Within r2SCAN, SrLaMg (space group I4mm) is found to have a V/N of 38.6 Å^3/atom. Within SG4, kesterite-type Cu2ZnSnSe4 ((110) biaxial strain, ε = +1.5%) is found to have a V/N of 23.0 Å^3/atom. Experimentally, unstrained Cu2ZnSnSe4 (I-42m) has a volume of 22.93 Å³/atom (diffraction). Within r2SCAN, NaCa4B3N6 (space group Im-3m) is found to have a V/N of 13.5 Å^3/atom. double perovskite Ba2ScNbO6 was studied in r2SCAN, where its V/N equals 14.0 Å^3/atom. CdHg3ZnS5 (space group R3m) (at 1 GPa) was studied in PET-OMat-S (machine-learned potential), where its V/N equals 24.9 Å^3/atom. Within HSE06, RaSrSTe (space group P21/m) (Pm order with 50% unlike pairs) is found to have a V/N of 36.5 Å^3/atom. PdCu3Au7 (space group P3m1) was studied in r2SCAN, where its V/N equals 16.6 Å^3/atom. Within r²SCAN+rVV10, MgIn2SnP4 (space group I-42m) is found to have a V/N of 25.1 Å^3/atom.